GGA-PBEsol gives rutile ruthenia (using the RhO2 cell parameters) an e-ph resistivity at 300 K (I ∥ ab) of 40.71 micro-ohm cm, a ρph(300 K) along c of 42.09 micro-ohm cm, an electron-phonon mass enhancement parameter λ of 1.030 and a conduction-electron mean free path at 300 K of 4.306 nm. When unstrained RuO2 (P42/mnm) is measured, the resistivity is 50 μΩ cm and the resistivity is 36 μΩ cm (along c, 295 K, AC four-probe).
GGA-PBEsol predicts that YB2C2 in P4/mbm has an elastic constant C33 of 227.5 GPa, an elastic constant C44 of 94.72 GPa, a Voigt-Reuss-Hill Poisson ratio ν_VRH of 0.212, a longitudinal wave velocity of the polycrystalline aggregate of 8.999 km/s, a transverse sound velocity vt of the polycrystalline aggregate of 5.442 km/s and a θD from elastic constants of 832.1 K. In experiments on it, the Debye temperature is 680 K (polycrystal, calorimetric, T^3 term of the heat capacity).